First-principles data

r2SCAN+SOC predicts that free holes in barium strontium tin oxide (Ba4SrSn5O15) in P4/mmm, no. 123 has a Seebeck coefficient α for a doping density of 1e+18/cm³ at 900 K of 840 μV/K, a Seebeck coefficient α for a doping density of 1e+19/cm³ at 900 K of 642 μV/K, a Seebeck coefficient α for a doping density of 1e+20/cm³ at 900 K of 444 μV/K and a Seebeck coefficient α for a doping density of 1e+21/cm³ at 900 K of 250 μV/K.
r²SCAN predicts that scandium niobium silicide (ScNbSi) in P4/nmm, no. 129 has a volume magnetization μ_0M of 0.12 T and a degree of spin polarisation at the Fermi energy of 16 %.
r2SCAN with HSE06 band edges gives the point defect N_O in SrMgB2O5 in P2_1/c, no. 14 (4e site (0.28, 0.08, 0.55)) a PL FWHM (300 K, electron capture, initial charge 0) of 0.90 eV.
HSE06 gives LaFe2Ga intermetallic in P6_3/mmc, no. 194 (non-spin-polarized) a calculated bandgap of 0.00 eV.
r2SCAN+rVV10 predicts that potassium platinum selenide (K2PtSe2) in Immm, no. 71 has an energy above the convex hull of 0.0 meV/atom, an atomization energy per atom of 3.74 eV/atom, a calculated density of 5.43 g/cm3 and a formation energy with SOC of -1.046 eV/atom.
r²SCAN gives SrNi2Si2N in I4/mmm, no. 139 a plasma energy ħω_p of 3.93 eV, a v_F,rms of 5.11 ×10⁵ m/s, an electrical resistivity times electron MFP of 17.4 ×10⁻¹⁶ Ω m², a lowest free-carrier plasma energy of 2.72 eV, a maximum Drude plasma frequency of 4.41 eV and a best-axis ρλ of 14.2 ×10⁻¹⁶ Ω m².
r²SCAN predicts that M'-gadolinium tantalate has a band gap pressure coefficient of 4.9 meV/GPa, a calculated band gap volume deformation potential of -0.76 eV, a calculated hydrostatic deformation potential of the lowest direct gap (dE/d ln V) of -1.93 eV, a slope of ln(magnetic moment) vs. ln(volume) of 0.02 and an incompressibility K of 155 GPa.
r2SCAN-L gives L10 FeNi ([001] axis strained by +2.4%, remaining dimensions unchanged) a density of electronic states g(E) within roughly 0.2 eV on either side of the Fermi level of 0.611 states/eV per atom, an avg. Fermi velocity v_F of 4.800 10⁵ m/s, a spin polarization ratio near the Fermi energy of -50.88 %, a max. atomic spin moment m_s of 2.742 Bohr magnetons, an E_strained − E_unstrained of 4.759 meV/atom and a uniaxial stress (tension positive) of 6.579 GPa. In the lab, unstrained FeNi (alloy, Fm-3m) shows an ordered moment of 2.6 μB (for Fe, neutron diffuse scattering).
HSE06 gives ilmenite iron(II) titanate a magnetization M of 0.80 μB/atom.
r2SCAN+rVV10 with HSE06 band edges predicts that a HfS3/MoO3 van der Waals heterostructure (remark: unreliable, as it has next to no gap; this method failed a lab check: barrier for holes) has a valence-band edge of MoO3 above that of HfS3 of -2.44 eV.
r2SCAN+rVV10 with HSE06 band edges gives 1L-WSSe (S side down) contacted by VN(100) (remark: this method failed a lab check: a barrier's change between two contacts, against spectra) a barrier height Φ_Bn of 0.244 eV and a barrier height Φ_Bp of 1.686 eV.
r²SCAN gives the point defect Zn_Ga (site 1 of 3) in Ga3Al5N7As in Cm, no. 8 (site fraction 1/6) a substitution energy E_sub of -0.03 eV.
r²SCAN gives calcium iridium platinum silicide (CaIrPtSi2) in P4/nmm, no. 129 a formation energy per atom of -1.03 eV/atom.
MACE-MPA-0 (machine-learned potential) predicts that tantalum niobium tungsten carbide (Ta4NbWC3) in P3m1, no. 156 has a volume per atom of 13.6 Å³/atom.
HSE06 predicts that CsNaPbF6 in P312 has a calculated bandgap of 5.76 eV.
a learned potential, on a structure that it relaxed and DFT didn't gives wurtzite zinc oxide in P6_3mc, no. 186 (partner: Pt(111)) a W_ad on Pt(111) (MLIP energies and geometry, not DFT-relaxed) of 1.35 J m⁻², a wetting ratio with the platinum (111) surface predicted by a machine-learning force field on a geometry optimised by that force field and not by DFT of 0.31 and a ML-potential excess energy per unit area of the interface with Pt(111) (relaxed with the same potential only, not with DFT) of 2.07 J m⁻².